{"compound": "Sr3As4 (010) (Fdd2)/CaMg2Bi2 (10-11) (P-3m1) heterointerface", "method": "r2SCAN+rVV10 with HSE06 band edges", "valence-band offset (Sr3As4 minus CaMg2Bi2) [eV]": -0.923, "conduction-band offset (Sr3As4 minus CaMg2Bi2) [eV]": -0.363}
{"compound": "In3AlP4", "space_group": "I-42m", "system": "carriers: holes", "method": "full matrix elements in PBEsol, on HSE06's bands", "hole mobility μ_h (full matrix elements) [cm²/Vs]": 150}
{"compound": "BaCuB2O5", "space_group": "C2", "experiment": "static permittivity 7.3 (ceramic, microwave frequency)", "method": "PBEsol+U", "remark": "on the crystal relaxed again in that", "static dielectric constant": 8}
{"compound": "germanium selenide (001) (Pnma) on Sr4As2O (001) (I4/mmm)", "method": "r2SCAN+rVV10", "work per unit area to separate the interface into two free surfaces [J m⁻²]": 0.83, "minimum distance across the interface d_min [Å]": 2.38, "interface dipole barrier [eV]": 0.82}
{"compound": "MgCoF4", "space_group": "I41md", "method": "r2SCAN+U", "Mg-site V_zz [×10²¹ V/m²]": 0.57, "asymmetry parameter of the electric field gradient at Mg": 0.64, "absolute value of eQV_zz/h at the magnesium nucleus [MHz]": 2.76, "highest Mg NQR frequency [MHz]": 0.774, "Co-site V_zz [×10²¹ V/m²]": -9.79, "asymmetry parameter of the electric field gradient at Co": 0.02}
{"compound": "Sr4As2O", "space_group": "I4/mmm", "system": "conduction electrons", "method": "HSE06+SOC", "peak relaxation-time-normalized power factor at room temperature [×10¹⁰ W/(m K² s)]": 2.6, "peak relaxation-time-normalized power factor at 600 K [×10¹⁰ W/(m K² s)]": 6.7, "peak relaxation-time-normalized power factor at 900 K [×10¹⁰ W/(m K² s)]": 14}
{"compound": "Ag4Zn3", "space_group": "I4/mmm", "method": "r2SCAN", "phonon-limited resistivity at room temperature along the most conductive direction (r2SCAN, with any spin-orbit correction) [micro-ohm cm]": 4.70}
{"compound": "Ca5Ga2P6", "space_group": "Pbam", "method": "r2SCAN", "effective electron mass in the c direction [m0]": 0.20, "electron effective mass along [010] [m0]": 0.56, "electron effective mass along a [m0]": 1.1}
{"compound": "PdZn3", "space_group": "I4/mmm", "method": "r2SCAN", "unscreened plasma frequency [eV]": 7.74, "root mean square (RMS) electron velocity on the Fermi surface [×10⁵ m/s]": 10.6, "ρ·λ [×10⁻¹⁶ Ω m²]": 9.04, "lowest plasma frequency ω_p [eV]": 7.18, "largest intraband plasma frequency [eV]": 8.00, "ρ × λ (best axis) [×10⁻¹⁶ Ω m²]": 8.76}
{"compound": "KMgBi", "space_group": "P4/nmm", "system": "temp. 300 K", "experiment": "thermal conductivity 0.929 W/(m K) (single crystal, along c, 300 K, steady-state heater and sink)", "method": "r2SCAN+rVV10", "lattice component of thermal conductivity (κ_l) [W/(m K)]": 3.2, "lattice contribution to thermal conductivity in the isotopically pure limit [W/(m K)]": 3.2, "lattice thermal conductivity of a polycrystal with 100 nm grains [W/(m K)]": 2.1, "lattice thermal diffusivity (D_lat) [mm²/s]": 2.7, "volumetric heat capacity at constant volume [MJ/(m³ K)]": 1.21, "heat-capacity-weighted mean anharmonic linewidth relative to frequency (%)": 1.5}
{"compound": "La2PdZn4Al3", "space_group": "P-4m2", "method": "r2SCAN", "worst-axis ρ_0λ [×10⁻¹⁶ Ω m²]": 19.6}
{"compound": "InGaP2 (100) (P-4m2) [zincblende (110)]/chromium nitride (100) (Fm-3m) heterointerface", "method": "r2SCAN+rVV10 with HSE06 band edges", "valence-band offset (InGaP2 minus CrN) [eV]": 0.18, "conduction-band offset (InGaP2 minus CrN) [eV]": 0.35}
{"compound": "Cu2Au4Al", "space_group": "I4/mmm", "method": "r2SCAN", "density of states at the Fermi energy including spin-orbit interaction [per eV per atom]": 0.30}
{"compound": "Sr2RhPdN", "space_group": "P4/mmm", "method": "r2SCAN", "interband imaginary permittivity ε″ at 0.5 eV": 26, "interband imaginary permittivity ε″ at 0.75 eV": 25, "interband imaginary permittivity ε″ at 1 eV": 22, "interband imaginary permittivity ε″ at 1.25 eV": 15, "interband imaginary permittivity ε″ at 1.5 eV": 12, "interband imaginary permittivity ε″ at 2 eV": 13}
{"compound": "In5GaP4Bi2", "space_group": "P3m1", "method": "PBEsol", "min. optical phonon freq. at Γ (imag. as negative) [cm^-1]": 15.07}
{"compound": "ZrPt2Zn", "space_group": "P4/mmm", "method": "BEEF-vdW", "remark": "without LO-TO splitting", "maximum zone-center phonon frequency (no LO-TO splitting) [cm^-1]": 203}
{"compound": "Ba2Ag2S2Se", "space_group": "C2/m", "system": "under biaxial strain of +3% in the (001) plane, other dimensions fixed", "method": "DSH", "theoretical minimum direct band gap [eV]": 2.625}
{"compound": "Y2Co2Ga3", "space_group": "C2/m", "method": "r2SCAN", "bulk modulus K [GPa]": 90}
{"compound": "lithium iodide (100) (Fm-3m) on lead sulfide (100) (Fm-3m), lattice match 2", "method": "r2SCAN+rVV10", "work per unit area to separate the interface into two free surfaces [J m⁻²]": 0.294, "minimum distance across the interface d_min [Å]": 2.52, "interface dipole barrier [eV]": 0.138}
{"compound": "Nb4InSnC2", "space_group": "P-6m2", "method": "r2SCAN", "remark": "metallic, and in good metals electrons carry most of the heat", "bulk-to-shear modulus ratio": 1.85, "longitudinal speed of sound [km s⁻¹]": 5.95, "transverse acoustic velocity [km s⁻¹]": 3.34, "mean sound speed [km s⁻¹]": 3.71, "Debye temp. [K]": 440, "theoretical minimum κ_L [W/(m K)]": 1.1}
{"compound": "NiPdSi2", "space_group": "P21/m", "method": "phonons alone in r2SCAN, at 300 K", "electron mean free path λ at room temperature (r2SCAN, with any SOC correction) [nm]": 9.0, "phonon-limited electrical resistivity at room temperature (r2SCAN, including any spin-orbit correction) [micro-ohm cm]": 15.64}
{"compound": "Rb2CaH4 (001) (I4/mmm) on calcium peroxide (001) (I4/mmm)", "method": "r2SCAN+rVV10", "work per unit area to separate the interface into two free surfaces [J m⁻²]": 0.53, "minimum distance across the interface d_min [Å]": 2.36, "interface dipole barrier [eV]": -0.96}
{"compound": "bixbyite In2O3", "system": "vacancy–Hf complex (VIn–HfIn)", "method": "HSE06", "pairing energy ((Hf_{In}-Vac_{In})[−2] formed from Hf_{In}[+1] + Vac_{In}[−3], energy released on pairing) [eV]": 1.50}
{"compound": "FeCo5Pd2 (11-20) surface", "space_group": "P3m1", "system": "film thickness 3.8 Å", "method": "PBEsol", "theoretical band-gap energy [eV]": 0.0}